| compound | symmetry | method | result | experiment |
|---|---|---|---|---|
| CHfNTi | P3m1 | PBEsol | orientation-averaged ρλ product 11.26 10⁻¹⁶ Ω m²; in-plane ρ_0 × λ (⊥ c) 14.03 10⁻¹⁶ Ω m²; ρλ along the c-axis 8.070 10⁻¹⁶ Ω m²; Hill-averaged Poisson ratio 0.365 | CHfNTi (alloy, Fm-3m): Poisson's ratio = 0.21 (sound velocity) |
| CHfNNb | P3m1 | PBEsol | orientation-averaged ρλ product 25.25 10⁻¹⁶ Ω m²; in-plane ρ_0 × λ (⊥ c) 36.14 10⁻¹⁶ Ω m²; ρλ along the c-axis 15.75 10⁻¹⁶ Ω m²; Hill-averaged Poisson ratio 0.261; polycrystalline P-wave velocity 6.813 km s⁻¹; transverse acoustic velocity v_T in polycrystalline form 3.873 km s⁻¹ | - |
| NbSiTi | P3m1 | r²SCAN | orientation-averaged ρλ product 11.70 10⁻¹⁶ Ω m²; in-plane ρ_0 × λ (⊥ c) 10.10 10⁻¹⁶ Ω m²; ρλ along the c-axis 17.15 10⁻¹⁶ Ω m²; Hill-averaged Poisson ratio 0.376; polycrystalline P-wave velocity 5.672 km s⁻¹; transverse acoustic velocity v_T in polycrystalline form 2.532 km s⁻¹ | - |
| Al2IrRh | P4/mmm | PBEsol | orientation-averaged ρλ product 19.12 10⁻¹⁶ Ω m²; in-plane ρ_0 × λ (⊥ c) 18.88 10⁻¹⁶ Ω m²; ρλ along the c-axis 19.61 10⁻¹⁶ Ω m²; Hill-averaged Poisson ratio 0.300; polycrystalline P-wave velocity 5.816 km s⁻¹; transverse acoustic velocity v_T in polycrystalline form 3.106 km s⁻¹ | - |